compound, space group, system, method, remark, result, measured
Ti3NbC4, Pm-3m, -, r²SCAN, -, shear elastic modulus 209 GPa; Young's modulus 501 GPa, "Ti0.75Nb0.25C (alloy, Fm-3m): Young's modulus 497 GPa (nanoindentation)"
RbSrCrO4, P21/m, -, r2SCAN+U shifted to the HSE06 gap, -, static refractive index n(0) 1.76; ε∞ 3.10; refractive index at 589 nm 1.80; long-wavelength Δn 0.049; Δn(589 nm) 0.046; direct-transition absorption onset at α = 1 × 10⁴ cm⁻¹ 2.54 eV, -
ordered Zr0.5Ti0.5O2, P-421m, -1% uniaxial strain along [001], GGA-PBEsol, -, ε∞ (isotropic average) 6.343; n∞ (orientational average) 2.518; linear birefringence (e-ray index minus o-ray index) 0.151, "Zr0.5Ti0.5O2 (Pbcn): refractive index 2.2 (film, at 500 nm)"
Mg2CdHg4Te7, Cm, "neutral Te self-interstitial, 42-atom cell, from the pure elements", HSE, doubtful: it includes the strain energy of another functional's geometry, defect formation enthalpy ΔHf 1.38 eV, -
Ag6Zn6Bi, Immm, -, r²SCAN, -, N(EF) including spin-orbit coupling 0.26 per eV per atom, -
HfZr3O8, P-1, -, HSE, -, calculated VBM–CBM gap 5.29 eV, -
TiMn2Ga, Fm-3m, on the lattice of TiRu2Ga, r2SCAN+SOC, doubtful, magnetization M 1.18 μB per atom, -
La2CoCrO6, P21/c, -, r2SCAN+U, -, rms vibrational amplitude of lanthanum along a single axis at T = 298 K 0.067 Å; rms vibrational amplitude of cobalt along a single axis at T = 298 K 0.051 Å; rms vibrational amplitude of chromium along a single axis at T = 298 K 0.054 Å; rms vibrational amplitude of oxygen along a single axis at T = 298 K 0.079 Å, -
Ag3Ni2F7, I4/mmm, -, r2SCAN+U, -, antiferromagnetic-to-paramagnetic transition temperature 132 K; magnetic transition temperature from mean-field theory (MFT) 251 K; TCW -264 K; energy width of the spin-wave spectrum 65 meV; fastest spin-wave speed 25 km s⁻¹, -
AgScZrSe4, Imma, -, r2SCAN and r2SCAN+rVV10, -, ε∞ 9.88; ionic contribution to the dielectric constant 16.7; refr. index 3.14; refractive index anisotropy (Δn) 0.115; below-gap reflectance 0.268; optical polarizability 31.1 Å³ per formula unit, -
NaAlBiH, P63mc, -, PET-OMat-S (machine-learned potential), -, mean atomic volume 24.4 Å³/atom, -
Zr6RuTe2, P-62m, -, r²SCAN, -, phonon energy at 50% accumulation of the 77 K electrical resistivity 10 meV, -
C7H16AgN3O4, P-1, -, r2SCAN+rVV10, -, average Bader charge of Ag 0.51 e; average Bader charge of C 0.23 e; average Bader charge of O -0.73 e; average Bader charge of N -0.45 e; average Bader charge of H 0.13 e, -
LaAu2GaSi, P4/nmm, -, r²SCAN, -, free-carrier plasma energy without interband screening 5.18 eV; lowest bare plasma energy over all polarisations 4.66 eV; energy of the lowest-lying plasmon 13.15 eV; absorptance averaged over the solar spectrum in the opaque limit 42 %; daylight transmission at 10 nm thickness 26 %; hyperbolic bandwidth 0.00 eV, -
LaY2Ru, Cmcm, -, r²SCAN, -, single-crystal elastic constant C44 10.4 GPa; single-crystal elastic constant C55 20.9 GPa; single-crystal elastic constant C66 22.6 GPa, -
RhSbSe, P213, -, r²SCAN, -, enthalpy of formation -0.64 eV per atom, -
Y5SiS4, I4/m, -, r2SCAN with the coupling to phonons, -, "γ (r2SCAN, with SOC correction if any) 10.60 mJ/(mol K²)", -
BaGa2Si2O8, C2/c, -, r2SCAN shifted to the HSE06 gap, -, refractive index at 589 nm for light polarized at 38° to a 1.62; refractive index n along [010] at λ = 589 nm 1.63; refractive index at 27° from [001] at a wavelength of 589 nm 1.64, -
BaAl4Sb2O12, I4/m, -, r2SCAN + spin-orbit coupling, -, spin-orbit-induced spin splitting in the valence band 0.00 meV; valence-band spin-splitting coefficient α 0.00 eV Å; conduction-band spin splitting Δc 0.00 meV; spin-splitting parameter α of the conduction band 0.00 eV Å, -
BaAsSe2, C2, -, r2SCAN+rVV10, -, electron band mass 0.41 m₀, -
Sr5Zn3, I4/mcm, -, r²SCAN, -, enthalpy of formation -0.14 eV per atom, -
BaSrAg, I4mm, -, HSE, -, average DOS within approximately ±0.2 eV of the Fermi level 0.927 states/eV per atom; isotropic shear modulus μ (Hill approximation) 8.92 GPa; Young's modulus (Voigt–Reuss–Hill average) 22.55 GPa; C11 30.78 GPa; C12 9.50 GPa; C13 8.56 GPa, -
Na3AgGe, Cmcm, -, r²SCAN, -, number of electrons in occupied 4d states per Ag atom 9.8; occupied Ag 4d band centre relative to EF -5.01 eV; number of electrons in occupied 4s states per Ge atom 1.6; occupied Ge 4s band centre relative to EF -8.26 eV; number of electrons in occupied 4p states per Ge atom 3.9; occupied Ge 4p band centre relative to EF -1.71 eV, -
BaAuSF, Cmme, "substitutional Cl on the S site, in the growth that favours it most", r2SCAN with HSE06 band edges, -, formation energy E_f of the defect with charge +1 for a Fermi level at the top of the valence band 1.33 eV; formation energy E_f of the defect with charge -1 for a Fermi level at the top of the valence band 3.34 eV, -